First-principles data

When CrPdLi4O6 (C2) is calculated with r²SCAN + SOC, the spin magnetization is 0.22 T.

When MnTlLiI4 (I-4) is calculated with r²SCAN + SOC, the Mn orbital magnetic moment (spin quantization axis along c) is 0.030 Bohr magnetons.

When the (11-20) surface of Ga5P2Sb3 (R3m) (6.2 Å film) is calculated with DFT-HSE06, the surface electron affinity (EA) is 4.52 eV.

When ZrMgO3 (Pnma) is calculated with DFT-r2SCAN, the energy above the convex hull is 131 meV per atom, the cohesion energy is 6.49 eV per atom and the D_calc is 4.74 g cm⁻³.

When a vacancy on the Se sublattice (V_Se) in Ba3P2Se8 (P21/c) (site 4e at 0.07 0.72 0.9, in the growth that favours it most) is calculated with r²SCAN+rVV10 with HSE06 band edges, the formation energy E_f of the defect with charge +2 for a Fermi level at the top of the valence band is 0.24 eV.

When FeMoB (Pnma) is calculated with DFT-r2SCAN, the compression modulus is 265 GPa.

We ran r²SCAN+rVV10 on PtLa8Se4S3 (R-3m) and found that its nearest-neighbour bond length d(La–S) is 2.94 Å, its nearest-neighbour bond length d(La–Pt) is 2.95 Å and its nearest-neighbour bond length d(La–Se) is 3.06 Å.

When the (01-15) surface of Fe2Co2Ge (R-3m) is calculated with DFT-r2SCAN, the work function Φ is 4.72 eV.

We ran DFT-r2SCAN on In2CoIO8 (Cmmm) and found that its energy above the convex hull is 44 meV per atom, its cohesion energy is 3.89 eV per atom, its D_calc is 6.31 g cm⁻³ and its spin-orbit-corrected formation energy per atom is -1.092 eV per atom.

When a VRh contact to 3C-SiC(001) is calculated with r²SCAN with HSE06 band edges (remark: this method failed its lab check), the Schottky barrier to the conduction band is 0.61 eV and the Schottky barrier to the valence band is 1.61 eV.

When Cr3Se5 (P2/m) is calculated with DFT-r2SCAN, the compression modulus is 59 GPa.

We ran r²SCAN+U on MnNiO3 (R3c) and found that its calculated band-gap energy is 0.47 eV. When MnNiO3 (rhombohedral, R-3) is measured, the band gap is 2.2 eV (nanostructure, UV-visible absorption).

When Pd5Ba2P4 (Fmmm) is calculated with DFT-r2SCAN, the Ba-site V_zz is 9.96 ×10²¹ V/m², the (V_xx − V_yy)/V_zz at the Ba site is 0.55, the Ba NQCC (absolute value) is 56.8 MHz, the highest zero-field quadrupole resonance frequency of the Ba nuclei is 29.8 MHz, the P-site V_zz is 1.57 ×10²¹ V/m² and the (V_xx − V_yy)/V_zz at the P site is 0.45.

When Ga2BiAs (P-4m2) is calculated with r²SCAN+rVV10, the reflection dip wavelength λ_dip is 560 nm and the reflectivity at the dip wavelength is 40 %.

We ran r²SCAN+D3(BJ)-ATM on SbGaO3 (Pcca) and found that its volume is 13.2 Å^3/atom.

When ordered Mg0.5Zn0.25Cd0.25Te0.125S0.125Se0.75 (Cm) is calculated with DFT-PBEsol, the m_e* is 0.12 m_0.

When V3CoS8 (P63mc) is calculated with DFT-r2SCAN, the electronic DOS at the Fermi energy is 0.42 per eV per atom.

We ran r²SCAN50 on MnLi2GeSe4 (I-42m) (spins up-up-down) and found that its largest local spin magnetic moment μ_spin is 4.475 Bohr magnetons and its energy difference ΔE with respect to the FM-initialised solution is -1.511 meV per Mn atom.

We ran r²SCAN+SOC on CaLaPd2As2 (P-3m1) and found that its formation energy is -1.25 eV per atom.

When TaIrGa5 (P4/mmm) is calculated with DFT-r2SCAN (remark: doubtful), the N(E) within ~0.2 eV of E_F is 0.376 states/eV per atom.

When Au8NiMg2 (Immm) is calculated with DFT-r2SCAN, the nearest-neighbour bond length d(Ni–Au) is 2.51 Å and the nearest-neighbour bond length d(Mg–Au) is 2.76 Å.

We ran r²SCAN+rVV10 on BaSn2Cl6 (C2/m) and found that its m_e* is 0.63 m_0.

We ran r²SCAN+rVV10 on VZrS4 (C2/m) and found that its interband imaginary permittivity ε″ at 0.5 eV is 17, its interband imaginary permittivity ε″ at 0.75 eV is 14, its interband imaginary permittivity ε″ at 1 eV is 3.4, its interband imaginary permittivity ε″ at 1.25 eV is 3.2, its interband imaginary permittivity ε″ at 1.5 eV is 5.0 and its interband imaginary permittivity ε″ at 2 eV is 9.2.

We ran r²SCAN+U on LiSrCrF6 (P312) and found that its μ_0M_s is 0.29 T.

When NbCrBiO6 (Cmm2) (at 600 K) is calculated with r²SCAN+U, the median mean free path Λ of thermal energy carriers is 4.9 nm, the v_median of heat-carrying phonons is 2.6 km/s and the median phonon scattering time for heat-carrying modes is 1.7 ps.

When amorphous Si–C–H (46 at.% Si, 47 at.% C and 7 at.% H, ρ = 2.672 g/cm³) is calculated with r²SCAN+rVV10 (remark: a learned potential made the glass), the average Z*(C) is -2.53 e, the average Z*(H) is -0.32 e and the average Z*(Si) is 2.63 e.

We ran DFT-r2SCAN on Cu2SrGeS4 (P3221) and found that its ordinary index of refraction n_o (E ⊥ c) is 2.641 and its refractive index for light polarized along the c axis is 2.633.

When the Y–Al complex (Y_Zr–Al_Zr) in ordered Hf0.5Zr0.5O2 (Pc) (an ordered alloy) is calculated with DFT-r2SCAN (remark: the host may rearrange around Al_Zr–Y_Zr(+1)), the transition level ε(+/0) measured from the VBM is -0.06 eV.

We ran r²SCAN + SOC on electron transport in ordered Cd0.5Zn0.5O (Pna21) (remark: The undoped crystal's own electrons and holes change the coefficient by 10 μV/K or more up to 10¹⁸ per cm³ at 600 K and up to 10¹⁸ at 900 K, and the second set's often at heavier doping and lower temperature too. Those values hang on the gap, and on giving electrons and holes the same relaxation time. r2SCAN usually makes a gap too narrow. HSE06 gives these bands a gap of 1.59 eV) and found that its thermopower at 300 K for a doping level of 1e+18 cm⁻³ is -222 μV K⁻¹, its thermopower at 300 K for a doping level of 1e+19 cm⁻³ is -80 μV K⁻¹ and its thermopower at 300 K for a doping level of 1e+20 cm⁻³ is -26 μV K⁻¹.

We ran r²SCAN+rVV10 on cubic CoAl(100) deposited on half-Heusler YNiSb(100) and found that its shortest film–substrate distance is 2.29 Å and its interfacial dipole shift is 0.593 eV.

We ran DFT-HSE06 on a random substitutional alloy of (TaxV1−x)2O5 (x = 0.875) (C2/c) and found that its calculated band-gap energy (incl. SOC) is 3.54 eV.

When Y2BaF8 (P4/mmm) is calculated with DFT-r2SCAN, the compression modulus is 69 GPa.